DFT results

Within r²SCAN, LiCsN2H4S2O6 [#2] is found to have a specific isochoric heat capacity cv at T = 298 K of 0.663 kJ/(kg K).

Within r²SCAN, the (100) InAsSe surface [#55] is found to have an E_surf of 0.06 J/m^2.

Within r²SCAN, Mo2NbTa [#123] is found to have a 5d-projected electron count per Ta site in the occupied bands of 3.9, a normalized first moment of the occupied Ta 5d projected density of states about EF of -2.11 eV, a 4d-projected electron count per Nb site in the occupied bands of 4.2, a normalized first moment of the occupied Nb 4d projected density of states about EF of -2.05 eV, a 4d-projected electron count per Mo site in the occupied bands of 5.3 and a normalized first moment of the occupied Mo 4d projected density of states about EF of -1.99 eV.

Within rev-vdW-DF2, dihafnium nitride [#164] is found to have a near-Fermi-level density of states (DOS, window half-width ≈ 0.2 eV) of 0.805 states/eV per atom and an average vF of 3.052 10⁵ m/s.

TlHg3Ba4 [#139] was studied in r²SCAN, where its Ba 5d contribution to N(EF) in states per eV per Ba atom equals 0.73, its Hg 5d contribution to N(EF) in states per eV per Hg atom equals 0.013, its Tl 6s contribution to N(EF) in states per eV per Tl atom equals 0.040 and its Tl 6p contribution to N(EF) in states per eV per Tl atom equals 1.17.

CsMn(HSO4)(SO4)·2H2O [#1] was studied in r2SCAN+U, where its ΔE_hull equals 5 meV/atom and its density equals 2.95 g/cm³.

Cs5K4Au [I4/mmm] was studied in r²SCAN (remark: the magnetic order is undecided), where its largest atomic magnetic moment equals 0.03 Bohr magnetons, its Js equals 0.00 T and its magnitude of the spin polarization at the Fermi level equals 20 %.

SnAl4Se7 [#7] was studied in r2SCAN+rVV10 shifted to the HSE06 gap, where its refractive index along the b axis at 589 nm equals 2.55, its 589 nm refractive index along an indicatrix axis inclined at 3° to a equals 2.57 and its n(589 nm) nearly ⊥ ab equals 2.66.

V2LuYO8 [#82] (on the lattice of LuInV2O8) was studied in HSE06, where its calculated VBM–CBM gap equals 4.46 eV.

Within r²SCAN, NbCuIn [I4mm] is found to have a mean atomic volume of 16.8 Å3/atom.

In2La13 [#2] was studied in r²SCAN, where its nearest-neighbour bond length d(La–In) equals 3.28 Å and its closest La–La contact distance equals 3.36 Å.

Within r²SCAN, Ag2Ba2SeSF2 [#99] is found to have a Froehlich coupling parameter of the electron polaron of 1.92, a polaron binding energy for electrons of 55 meV, an electron polaron mass of 0.54 m₀, a valence-band Fröhlich constant of 3.75 and a hole-polaron binding energy Eb of 112 meV.

Within HISS, MoZr2Si2 [#127] is found to have a near-Fermi-level density of states (DOS, window half-width ≈ 0.4 eV) of 0.259 states/eV per atom.

Within r²SCAN, HfPdAgIn [F-43m] is found to have a Hf 5d contribution to N(EF) in states per eV per Hf atom of 0.82, a Pd 4d contribution to N(EF) in states per eV per Pd atom of 0.17, an Ag 4d contribution to N(EF) in states per eV per Ag atom of 0.074, an In 5s contribution to N(EF) in states per eV per In atom of 0.016 and an In 5p contribution to N(EF) in states per eV per In atom of 0.24.

Within r²SCAN, Ti4InN2S [#187] is found to have an ε2^inter(0.5 eV) of 54, an ε2^inter(0.75 eV) of 33, an ε2^inter(1 eV) of 29, an ε2^inter(1.25 eV) of 31, an ε2^inter(1.5 eV) of 23 and an ε2^inter(2 eV) of 20.

Within r2SCAN+U, PuFrO4 [#123] is found to have a maximum local spin magnetic moment μ_spin within a sphere of 1.07 Bohr magnetons.

Within r2SCAN+U, elpasolite-type K2LiFeF6 [Fm-3m] is found to have a shear modulus μ of 30.4 GPa, a Young's modulus of 77.1 GPa, a Poisson's ratio of 0.27, a density of 3.32 g/cm³, an inverse volume compressibility of 54.9 GPa and a universal anisotropic index of 0.49.

Within r²SCAN, ScGeSbO6 [#102] is found to have an averaged LO-phonon energy ELO of 82 meV.

Within GGA-PBEsol, HfAu5 [P-62m] is found to have a mean atomic volume of 17.4 Å3/atom.

Sr3Li4Sb4 [#71] was studied in r2SCAN+rVV10, where its mean atomic volume equals 25.8 Å3/atom. Experimentally, it has a volume of 26.35 Å³/atom (diffraction).

Within r²SCAN, Al4Zn2Ti3 [#12] is found to have a bare intraband plasma frequency ħω_p of 3.49 eV, a lowest principal unscreened plasma frequency of 2.05 eV, an energy of the lowest-lying plasmon of 16.20 eV, a solar energy absorption of an opaque layer of 49 %, a visible light transmission (VLT) through a 10 nm film of 31 % and a hyperbolic bandwidth of 0.00 eV.

YBa3Se4 [#65] was studied in r2SCAN+rVV10, where its average volume of barium atoms by Bader partitioning equals 28.1 Å3, its average volume of yttrium atoms by Bader partitioning equals 17.2 Å3 and its average volume of selenium atoms by Bader partitioning equals 38.9 Å3.

C12H14N2NiO8 [#2] was studied in r2SCAN+rVV10, where its Js equals 0.071 T.

Within r2SCAN+U shifted to the HSE06 gap, Sr3Mn2ZrO9 [P-3m1] is found to have a refractive index at 589 nm (E ⊥ c) of 2.38 and a RI at 589 nm (along c) of 2.39.